cubic Li₈Se₃S [No. 221] by PET-OMat-S (machine-learned potential) => G_Hill 25.13 GPa, modulus of elasticity (Hill average) 60.18 GPa, highest Γ-point phonon frequency of the simulation cell 456.9 cm⁻¹, energy relative to the composition-weighted average of Li₂S and Li₂Se in their Fm3̄m forms 4.910 meV per atom, Poisson's ratio (Voigt–Reuss–Hill average) 0.197, polycrystalline longitudinal sound velocity 5.077 km/s
C15 LaPt₂ [No. 227] by PBE => atomic volume 20 A^3/atom; vs experiment: volume 19.43 Å³/atom (diffraction)
tetragonal TiSi₂C₃ [No. 119], +2% (001) biaxial strain by GLLB-SC (remark: doubtful) => CBM effective mass 0.34 mₑ
tetragonal TiGa₂ [No. 139] by PBEsol => lowest ω_opt(Γ) (< 0 if imaginary) 102.3 cm⁻¹
hexagonal Co₂As [No. 189] by r2SCAN => theoretical energy band gap 0.0 eV
orthorhombic CaB₂O₄ [No. 40] by PBE => atomic volume 9 A^3/atom; vs experiment: CaB2O4 (Pccn): volume 10.35 Å³/atom (diffraction)
tetragonal HfTaC₂ [No. 129] by PBE => theoretical energy band gap 0.0 eV
tetragonal LiYO₂ [No. 118] by r2SCAN => E_form -3.1 eV atom⁻¹